Computed values

DD-RSH-CAM gives interstitial H in MgGa2O4 [P4122] an ε(−/+) − Ev of 5.60 eV and an Ec − ε(−/+) of 0.77 eV. HSE06 hybrid DFT predicts that Ti on Ge's site in amorphous GeO2 (mean over sites) (remark: this method missed its lab check; a learned potential made the glass; only 3 of 6 sites gave a value) has an E_vert(-2→-1) referenced to the valence band maximum of 2.44 eV and an EC − Et, vertical transition -2 → -1 of 2.81 eV. HSE06 hybrid DFT predicts that Ge2C3N6 [R-3c, No. 167] has a formation enthalpy of 0.26 eV per atom. r2SCAN meta-GGA predicts that a neutral As vacancy in Pd5InAs [P4/mmm] (As-rich) has a defect formation energy (no ionic relaxation) of 3.32 eV and a net magnetic moment change Δμ of 0.0 Bohr magnetons. r2SCAN+rVV10 gives Li2SnCl6 [P-31m] an electron affinity EEA of the free-standing monolayer of 4.60 eV, a monolayer thickness between outermost atomic centers of 2.78 angstrom, a single-layer strain on separation from the parent crystal of 0.2 %, a repeat distance per layer in the bulk of 5.90 angstrom and a closest interlayer contact distance of 3.72 angstrom. r2SCAN meta-GGA predicts that In2Sn intermetallic [C2/m, No. 12] has a plasma frequency of 7.45 eV, a vF,rms of 11.7 ×10⁵ m/s, a λ × ρ0 of 11.0 ×10⁻¹⁶ Ω m², a smallest intraband plasma frequency of 6.46 eV, a maximum Drude plasma frequency of 8.50 eV and a product of resistivity and electron mean free path along the most favourable axis of 8.81 ×10⁻¹⁶ Ω m². r2SCAN meta-GGA gives Cu5Au6In intermetallic [P2/m, No. 10] a plasma frequency of 7.66 eV, a vF,rms of 11.0 ×10⁵ m/s, a λ × ρ0 of 9.47 ×10⁻¹⁶ Ω m², a smallest intraband plasma frequency of 7.43 eV, a maximum Drude plasma frequency of 7.78 eV and a product of resistivity and electron mean free path along the most favourable axis of 9.18 ×10⁻¹⁶ Ω m². r2SCAN meta-GGA predicts that Mo2RhCo intermetallic [I4/mmm, No. 139] has a DOS near EF (about ±0.4 eV) of 0.635 states/eV per atom. DFT-LDA predicts that MoSiAs [Pnma] has a mean atomic volume of 14.7 A^3/atom. r2SCAN meta-GGA gives PrSF [P4/nmm, No. 129] an EFG Vzz (S) of -2.60 ×10²¹ V/m², an EFG asymmetry parameter η at the S site of 0.00, a magnitude of the S quadrupole coupling constant of 4.36 MHz, a highest ν_NQR(S) of 2.18 MHz, an EFG Vzz (F) of 1.08 ×10²¹ V/m² and an EFG asymmetry parameter η at the F site of 0.00. HSE06 + SOC predicts that p-type transport in Al4CON2 [I-42m, No. 121] has a peak thermoelectric power factor per relaxation time at 300 K of 13 ×10¹⁰ W/(m K² s), a peak thermoelectric power factor per relaxation time at 600 K of 34 ×10¹⁰ W/(m K² s) and a peak thermoelectric power factor per relaxation time at 900 K of 54 ×10¹⁰ W/(m K² s). r2SCAN with HSE06 band edges gives a Mg vacancy (V(Mg)) in 1:2 ordered perovskite Nb2MgBa3O9 (in the growth regime where the defect forms most readily) (remark: further charges may be stable) a defect formation energy E^f for a mid-gap Fermi level of 1.32 eV. r2SCAN with HSE06 band edges gives a N-on-O substitution (N(O)) in alpha-GaPO4 [P3_121, No. 152] (6c lattice site at (0.13, 0.73, 0.8) in reduced coordinates) a number of unpaired electrons (q = +1) of 2, a number of unpaired electrons (q = 0) of 1 and a number of unpaired electrons (q = -1) of 0.00. r2SCAN+rVV10 predicts that Ta2N(0001) [P-31m]/InSb(111)A [F-43m] (remark: this method failed a lab check: work of separation) has a work per unit area to separate the interface into two free surfaces of 2.87 J/m². HSE06 hybrid DFT predicts that Be2MgY2Si2O10 [P2_1/c, No. 14] has a calculated E_gap of 6.75 eV. r2SCAN meta-GGA predicts that Zr4ON3 [Cmmm, No. 65] has a shear modulus μ of 131 GPa and a Young's modulus of 332 GPa. r2SCAN + SOC predicts that Fr2RbGdF6 (francium rubidium gadolinium fluoride) [Fm-3m, No. 225] has an orbital moment μL of Gd for spins parallel to the a axis of 0.012 Bohr magnetons. r2SCAN meta-GGA predicts that BaBiO(AsO4) [C2/m] has an E_hull of 30 meV/atom, an E_coh of 4.65 eV per atom, a ρ_calc of 6.54 g/cc and a ΔHf (incl. SOC) of -1.918 eV per atom. DD-r2SCANH with spin-orbit coupling gives TiSn2O4 [P42/mbc] a calculated E_gap of 2.20 eV. As measured, it has an optical gap of 1.5 eV (roughly, the onset of the photovoltage, at an unstated temperature, by surface photovoltage spectroscopy, on a powder). r2SCAN+SOC predicts that the (010) facet of Mg2LaPt intermetallic [Cmcm, No. 63] (t_film = 5.2 Å) has a work function Φ of 2.71 eV. r2SCAN+rVV10 with HSE06 band edges predicts that KMgF3(100) [Pm-3m] on a Sb2Se3(100) [Pnma] substrate has a valence band offset Ev(KMgF3) − Ev(Sb2Se3) of -3.86 eV and a conduction band offset Ec(KMgF3) − Ec(Sb2Se3) of 4.60 eV. r2SCAN+rVV10 predicts that Ba3AuP (barium gold phosphide) [P2_1/m, No. 11] has a real part of the dielectric constant at a wavelength of 633 nm of 4.4 and an absorptive part ε2 of the complex permittivity for 633 nm light of 5.7. r2SCAN meta-GGA gives Al3Ga on amorphous SiO2 (remark: a learned potential made the glass) an EWF of 3.907 eV, a workfunction of the detached gate metal of 4.151 eV and a rigid work of separation of 0.830 J/m². r2SCAN meta-GGA predicts that Hf3Ni2PtZn3 [P-62m] has a mean atomic volume of 15.7 A^3/atom. r2SCAN+rVV10 predicts that C4H6Cl2N2OV [P-1, No. 2] has a VB effective density of states at 300 K of 7.8e+20 cm⁻³, a VB1–VB2 splitting in the spin channel of the VBM of 0.00 eV and an energy separation between the spin-up and spin-down valence-band maxima of 1.56 eV. r2SCAN meta-GGA gives LaNi5P3 (lanthanum nickel phosphide) [Cmcm, No. 63] a DOS(EF) of 0.64 per eV per atom. r2SCAN+rVV10 with HSE06 band edges predicts that Br on Te's site in BiGeTe3 [P-31m] has an ε(−/+) − Ev of 0.44 eV and an Ec − ε(−/+) of 0.31 eV. r2SCAN meta-GGA predicts that BaMgAu2Zn2 intermetallic [P-3m1, No. 164] has a shear modulus μ of 23.2 GPa, a Young's modulus of 61.7 GPa, a Poisson's ratio ν of 0.33, a ρ_calc of 8.43 g/cc, an inverse volume compressibility of 60.3 GPa and a universal elastic anisotropy index of 0.73. r2SCAN meta-GGA predicts that the 121Sb Mössbauer spectrum of Pd5Sb2Se2 [C2/m] has a δ(Sb) relative to InSb of -0.51 mm/s, a nuclear quadrupole coupling constant of antimony of 2.62 mm/s, an EFG Vzz (Sb) of -5.98 ×10²¹ V/m² and an EFG asymmetry parameter η at the Sb site of 0.88. r2SCAN+U predicts that Li3MnO4 (lithium manganese oxide) [Pmn2_1, No. 31] has a root-mean-square displacement of Li along one axis at 0 K of 0.082 angstrom, a root-mean-square displacement of Mn along one axis at 0 K of 0.040 angstrom and a root-mean-square displacement of O along one axis at 0 K of 0.059 angstrom. r2SCAN meta-GGA predicts that Ca2Pd3CuGe4 (calcium palladium copper germanide) [P-4m2, No. 115] has an interband part of Im ε(ω) at a photon energy of 0.5 eV of 73, an interband part of Im ε(ω) at a photon energy of 0.75 eV of 46, an interband part of Im ε(ω) at a photon energy of 1 eV of 29, an interband part of Im ε(ω) at a photon energy of 1.25 eV of 23, an interband part of Im ε(ω) at a photon energy of 1.5 eV of 19 and an interband part of Im ε(ω) at a photon energy of 2 eV of 8.8. r2SCAN+rVV10 predicts that amorphous Sb40Se55S5 (remark: a learned potential made the glass; its conductivities tend to be high) has a κ_min (Cahill-Pohl, 300 K) of 0.26 W/(m K), a high-temperature k_min from the Cahill model of 0.26 W/(m K), a longitudinal elastic wave speed of 2.23 km/s and a shear sound velocity of 1.17 km/s.